DFT results

Ca2Au (Cmce), +1% axial strain in the [100] direction by PBEsol (remark: without LO-TO splitting) → highest phonon wavenumber at q = 0 (without LO–TO splitting) 179 cm⁻¹
ZrGeF6 (P2/c) by r2SCAN+rVV10 (remark: without LO-TO splitting) → highest phonon wavenumber at q = 0 (without LO–TO splitting) 571 cm⁻¹
Ti2RuZn (P4/mmm) by PET-OMat-S (machine-learned potential) (remark: without LO-TO splitting) → highest phonon wavenumber at q = 0 (without LO–TO splitting) 297 cm⁻¹
Cd3ZnTe4 (P3m1) by r2SCAN (remark: without LO-TO splitting) → highest phonon wavenumber at q = 0 (without LO–TO splitting) 179 cm⁻¹
RuAuP (F-43m) by PET-OMat-S (machine-learned potential) (remark: without LO-TO splitting) → highest phonon wavenumber at q = 0 (without LO–TO splitting) 251 cm⁻¹
langasite-type La3Ga5SnO14 by r2SCAN (remark: has imaginary modes; without LO-TO splitting) → highest phonon wavenumber at q = 0 (without LO–TO splitting) 756 cm⁻¹
rock-salt MgSe (Fm-3m), under biaxial strain of +1.5% in the (110) plane by PBEsol (remark: without LO-TO splitting) → highest phonon wavenumber at q = 0 (without LO–TO splitting) 185 cm⁻¹
LaNiPdAs2 (I-4m2) by r2SCAN (remark: without LO-TO splitting) → highest phonon wavenumber at q = 0 (without LO–TO splitting) 224 cm⁻¹
Li2TlGaTe4 (I-4) by r2SCAN+D3(BJ) (remark: without LO-TO splitting) → highest phonon wavenumber at q = 0 (without LO–TO splitting) 350 cm⁻¹
Bi2TeS2 (R3m) by r2SCAN+rVV10 (remark: without LO-TO splitting) → highest phonon wavenumber at q = 0 (without LO–TO splitting) 244 cm⁻¹
BiO2 (C2/c), -2.4% [100] uniaxial strain, lateral dimensions fixed by r2SCAN (remark: without LO-TO splitting) → highest phonon wavenumber at q = 0 (without LO–TO splitting) 683 cm⁻¹
LiUN2 (I4_1/amd) by r2SCAN (remark: without LO-TO splitting) → highest phonon wavenumber at q = 0 (without LO–TO splitting) 512 cm⁻¹
CdO (P6_3mc) by r2SCAN (remark: without LO-TO splitting) → highest phonon wavenumber at q = 0 (without LO–TO splitting) 469 cm⁻¹; vs experiment: CdO (rocksalt, Fm-3m): highest zone-centre phonon = 262 cm⁻¹ (infrared measurements)
AgSbF6 (R-3) by PBEsol (remark: without LO-TO splitting) → highest phonon wavenumber at q = 0 (without LO–TO splitting) 593 cm⁻¹
In5GaAs3PSb2 (P1), +2.4% biaxial strain in the (010) plane, other dimensions held by PBEsol (remark: without LO-TO splitting) → highest phonon wavenumber at q = 0 (without LO–TO splitting) 280 cm⁻¹
W2MoS4Se2 (P-6m2) by HSE06+D3(BJ) (remark: without LO-TO splitting) → highest phonon wavenumber at q = 0 (without LO–TO splitting) 464 cm⁻¹
MoAg2 (Immm) by PBEsol (remark: without LO-TO splitting) → highest phonon wavenumber at q = 0 (without LO–TO splitting) 181 cm⁻¹
Sc2InAlN4 (P4mm) by PBEsol (remark: without LO-TO splitting) → highest phonon wavenumber at q = 0 (without LO–TO splitting) 734 cm⁻¹
chalcopyrite CdSnAs2, +3% axial strain in the [110] direction by LDA (remark: without LO-TO splitting) → highest phonon wavenumber at q = 0 (without LO–TO splitting) 224 cm⁻¹
PbGe8C (R3m) by PET-OMAD-S (machine-learned potential) (remark: without LO-TO splitting) → highest phonon wavenumber at q = 0 (without LO–TO splitting) 602 cm⁻¹
Ca2SeH2 (I4/mmm) by MACE-MPA-0 (machine-learned potential) (remark: without LO-TO splitting) → highest phonon wavenumber at q = 0 (without LO–TO splitting) 953 cm⁻¹
Cr4Zn2CAs (P-3m1) by PBEsol (remark: without LO-TO splitting) → highest phonon wavenumber at q = 0 (without LO–TO splitting) 747 cm⁻¹
YMnNbO6 (Cm) by r2SCAN (remark: without LO-TO splitting) → highest phonon wavenumber at q = 0 (without LO–TO splitting) 806 cm⁻¹
CsO4I (F-43m) by r2SCAN (remark: without LO-TO splitting) → highest phonon wavenumber at q = 0 (without LO–TO splitting) 854 cm⁻¹